Simulation summary

Compound & Symmetry & Case & Method & Result & experiment \\
\hline
cubic IrCu3 & Pm-3m & - & DFT (PBEsol) & isotropically averaged linear thermal expansion coefficient (TEC) at 300 K 10.54 ×10⁻⁶ K⁻¹; Grüneisen γ(300 K) 2.084; C_p(300 K) 97.88 J/(mol K); absolute entropy at 298.15 K 132.68 J/(mol K) & - \\
Heusler ScPd2In & Fm-3m & - & DFT (PBEsol) & lowest optical-branch frequency at the BZ center (negative for an imaginary mode) 97.05 cm⁻¹; isotropically averaged linear thermal expansion coefficient (TEC) at 300 K 13.48 ×10⁻⁶ K⁻¹; Grüneisen γ(300 K) 2.332; C_p(300 K) 100.16 J/(mol K); absolute entropy at 298.15 K 158.16 J/(mol K) & - \\
Ti2MoSn & Cmcm & - & PBEsol, quasi-harmonic to first order, at constant pressure & constant-pressure heat capacity at 300 K calculated with PBEsol 94.8 J/(mol K) & - \\
hexagonal WSi & P-6m2 & - & DFT (PBEsol) & absolute entropy at 298.15 K 50.98 J/(mol K) & - \\
rock-salt ZrN & Fm-3m & - & PBEsol, quasi-harmonic to first order, at constant pressure, with the electrons' part, if any & constant-pressure heat capacity at 300 K calculated with PBEsol 40.4 J/(mol K) & heat capacity 40.4 J/(mol K) (B1, 298 K) \\
antiperovskite Sr3SbN & Pm-3m & element: Sr & PET-MAD, harmonic (on a structure that the potential relaxed and DFT didn't) & upper edge divided by lower edge of the lowest-frequency gap in the phonon spectrum computed with a machine-learning force field (1 without a gap) 1.12; ZPE (MLIP) 27.3 meV atom⁻¹; S_vib (298 K, MLIP) 198.0 J/(mol K); harmonic heat capacity at 298 K by a learned potential 117.5 J/(mol K); Sr-projected average phonon frequency ⟨ω⟩ (ML potential) 108 cm⁻¹; rms displacement of Sr along one axis at 298 K from a machine-learned potential 0.118 angstrom & - \\
triclinic RuSr3C4N4 & P1 & - & a learned potential, harmonic, at constant volume, on a structure that the potential relaxed and DFT didn't & harmonic heat capacity at 298 K by a learned potential 221 J/(mol K) & - \\
rhombohedral BaPbB2O6 & R-3 & - & r2SCAN, quasi-harmonic to first order, at constant pressure & r2SCAN isobaric heat capacity at 300 K 168 J/(mol K) & - \\
cubic Mn7O8 & Fm-3m & - & r2SCAN+U, quasi-harmonic to first order, at constant pressure, with the electrons' part, if any & C_P (r²SCAN+U, T = 300 K) 314 J/(mol K) & - \\
tetragonal SnZrTe & P4/nmm & element: Te & a learned potential, harmonic, at constant volume, on a structure that the potential relaxed and DFT didn't & harmonic heat capacity at 298 K by a learned potential 71.7 J/(mol K) & - \\
alpha-Zr & P63/mmc & - & DFT (PBEsol) & lowest optical-branch frequency at the BZ center (negative for an imaginary mode) 69.35 cm⁻¹; isotropically averaged linear thermal expansion coefficient (TEC) at 300 K 5.371 ×10⁻⁶ K⁻¹; Grüneisen γ(300 K) 0.864; C_p(300 K) 25.00 J/(mol K); absolute entropy at 298.15 K 40.95 J/(mol K) & linear thermal expansion coefficient 5.89 10⁻⁶/K (α (hcp), 298 K, bulk average), Grüneisen parameter 0.771, heat capacity 25.4 J/(mol K) (α (hexagonal)), standard entropy 39 J/(mol K) (298 K) \\
half-Heusler PtLuSb & - & - & PET-MAD, by thermodynamic integration & T_m (universal MLIP) 1958 K; heat of fusion by a universal potential 128.7 kJ/mol; ΔV_fus/V from a universal MLIP 4.7 % & - \\
orthorhombic TiHfH3 & Cmme & element: H & PBEsol, harmonic, at constant volume & constant-volume heat capacity at 298 K (PBEsol, harmonic approximation) 53.5 J/(mol K) & - \\
trigonal potassium fluorosilicate (K2SiF6) & P-3m1 & - & PBEsol, harmonic & ratio of upper to lower edge frequency of the lowest phonon band gap (PBEsol, 1 if no gap) 1.18; ZPE (PBEsol) 56.5 meV atom⁻¹; S_vib (298 K, PBEsol) 234.0 J/(mol K); constant-volume heat capacity at 298 K (PBEsol, harmonic approximation) 180.9 J/(mol K) & K2SiF6 (Fm-3m): standard entropy 226 J/(mol K) (298 K) \\
fergusonite lanthanum niobate (LaNbO4) & C2/c & - & PET-OMAD-S (machine-learned potential) & lowest optical-branch frequency at the BZ center (negative for an imaginary mode) 82.52 cm⁻¹; isotropically averaged linear thermal expansion coefficient (TEC) at 300 K 6.995 ×10⁻⁶ K⁻¹; Grüneisen γ(300 K) 1.020; C_p(300 K) 120.90 J/(mol K); absolute entropy at 298.15 K 137.58 J/(mol K) & linear thermal expansion coefficient 14 10⁻⁶/K (fergusonite, 298 to 773 K, undoped, on cooling, dilatometry) \\
zinc blende ZnS & - & - & DFT (PBEsol) & isotropically averaged linear thermal expansion coefficient (TEC) at 300 K 6.415 ×10⁻⁶ K⁻¹; Grüneisen γ(300 K) 0.784; C_p(300 K) 45.16 J/(mol K); absolute entropy at 298.15 K 58.76 J/(mol K) & linear thermal expansion coefficient 6.8 10⁻⁶/K (sphalerite), Grüneisen parameter -0.14 (zincblende, low-temperature limit, from thermal expansion), heat capacity 46 J/(mol K) (sphalerite), standard entropy 58 J/(mol K) (cubic (α)) \\
B2 cobalt aluminide (CoAl) & - & - & PET-OMAD-S (machine-learned potential) & isotropically averaged linear thermal expansion coefficient (TEC) at 300 K 9.581 ×10⁻⁶ K⁻¹; Grüneisen γ(300 K) 1.634; C_p(300 K) 43.46 J/(mol K); absolute entropy at 298.15 K 41.66 J/(mol K) & standard entropy 54.4 J/(mol K) (cubic, 298 K) \\
TaSb & P-6m2 & - & PBEsol, quasi-harmonic to first order, at constant pressure & constant-pressure heat capacity at 300 K calculated with PBEsol 48.2 J/(mol K) & - \\
BaIn2Te4 & I-4 & element: Ba & PET-OMAD, harmonic (on a structure that the potential relaxed and DFT didn't) & upper edge divided by lower edge of the lowest-frequency gap in the phonon spectrum computed with a machine-learning force field (1 without a gap) 1.11; ZPE (MLIP) 16.9 meV atom⁻¹; S_vib (298 K, MLIP) 354.2 J/(mol K); harmonic heat capacity at 298 K by a learned potential 170.8 J/(mol K); Ba-projected average phonon frequency ⟨ω⟩ (ML potential) 70 cm⁻¹ & - \\
zinc blende ZnSe & F-43m & - & r2SCAN+rVV10, quasi-harmonic to first order, at constant pressure, with the electrons' part, if any & r2SCAN isobaric heat capacity at 300 K 47.6 J/(mol K) & heat capacity 49 J/(mol K) (300 K) \\
cubic In8Co16Zr7Sc & Fm-3m & - & a learned potential, harmonic, at constant volume, on a structure that the potential relaxed and DFT didn't & harmonic heat capacity at 298 K by a learned potential 752 J/(mol K) & - \\
NaCuSe & P4/nmm & element: Cu & PBEsol, harmonic & ratio of upper to lower edge frequency of the lowest phonon band gap (PBEsol, 1 if no gap) 1; ZPE (PBEsol) 23.7 meV atom⁻¹; S_vib (298 K, PBEsol) 120.6 J/(mol K); average Cu vibrational frequency (PBEsol) 91 cm⁻¹; Cu-sublattice mean force constant with the PBEsol functional 38 N/m; DFT-PBEsol per-axis ⟨u²⟩^(1/2) of Cu at T = 0 K 0.0606 angstrom & - \\
RhBe & Pm-3m & - & r2SCAN, harmonic & upper bound over lower bound of the lowest forbidden phonon frequency range (DFT-r2SCAN, 1 if there is none) 1.65; zero-point energy (ZPE) calculated with r2SCAN 54.8 meV atom⁻¹; r2SCAN vibrational entropy at 298 K 44.2 J/(mol K) & - \\
monoclinic FeAgOBr2 & P2_1/c & - & a learned potential, harmonic, at constant volume, on a structure that the potential relaxed and DFT didn't & harmonic heat capacity at 298 K by a learned potential 112.5 J/(mol K) & - \\
tetragonal Zn4CsP3 & P4/mmm & element: Cs & PBEsol, harmonic & ratio of upper to lower edge frequency of the lowest phonon band gap (PBEsol, 1 if no gap) 1; ZPE (PBEsol) 30.1 meV atom⁻¹; S_vib (298 K, PBEsol) 294.4 J/(mol K); average Cs vibrational frequency (PBEsol) 56 cm⁻¹; Cs-sublattice mean force constant with the PBEsol functional 27 N/m; DFT-PBEsol per-axis ⟨u²⟩^(1/2) of Cs at T = 0 K 0.0488 angstrom & - \\
rock salt sodium chloride (NaCl) & Fm-3m & - & DFT (PBEsol) & isotropically averaged linear thermal expansion coefficient (TEC) at 300 K 38.09 ×10⁻⁶ K⁻¹; Grüneisen γ(300 K) 1.650; C_p(300 K) 50.54 J/(mol K); absolute entropy at 298.15 K 71.98 J/(mol K) & linear thermal expansion coefficient 41.1 10⁻⁶/K (rocksalt), Grüneisen parameter 1.56 (295 K, quoted experimental value), heat capacity 49.71 J/(mol K) (298 K), standard entropy 72.38 J/(mol K) (298 K) \\
MnMo2O7 & R-3 & - & PET-OMat, quasi-harmonic to first order, at constant pressure (on a structure that the potential relaxed and DFT didn't) & MLIP-predicted specific heat at constant pressure at 300 K 193 J/(mol K) & - \\
body-centered cubic barium (Ba) & - & - & DFT (LDA) & isotropically averaged linear thermal expansion coefficient (TEC) at 300 K 13.07 ×10⁻⁶ K⁻¹; Grüneisen γ(300 K) 0.500; C_p(300 K) 25.84 J/(mol K); absolute entropy at 298.15 K 62.30 J/(mol K) & linear thermal expansion coefficient 20.6 10⁻⁶/K (298 K, CRC Handbook value), Grüneisen parameter 0.9 (298 K, approximate), heat capacity 28.1 J/(mol K) (298 K), standard entropy 62.35 J/(mol K) (298.15 K, assessed calorimetry) \\
hexagonal TiLa3Sb5 & P6_3/mcm & - & PBEsol, quasi-harmonic to first order, at constant pressure, with the electrons' part, if any & constant-pressure heat capacity at 300 K calculated with PBEsol 224.1 J/(mol K) & heat capacity 224 J/(mol K) (single crystal, 300 K, relaxation calorimetry) \\
rhombohedral ScGeS3 & R-3 & - & r2SCAN+rVV10, harmonic & upper bound over lower bound of the lowest forbidden phonon frequency range (DFT-r2SCAN, 1 if there is none) 1.09; zero-point energy (ZPE) calculated with r2SCAN 42.8 meV atom⁻¹; r2SCAN vibrational entropy at 298 K 134.0 J/(mol K) & - \\
Mg2AgAu & P4/mmm & - & DFT (PBEsol) & isotropically averaged linear thermal expansion coefficient (TEC) at 300 K 19.67 ×10⁻⁶ K⁻¹; Grüneisen γ(300 K) 2.172; C_p(300 K) 98.84 J/(mol K); absolute entropy at 298.15 K 154.60 J/(mol K) & - \\
tetragonal AlScN2 & P4/mmm & - & DFT (LDA) & isotropically averaged linear thermal expansion coefficient (TEC) at 300 K 10.43 ×10⁻⁶ K⁻¹; Grüneisen γ(300 K) 2.419; C_p(300 K) 74.68 J/(mol K); absolute entropy at 298.15 K 59.88 J/(mol K) & - \\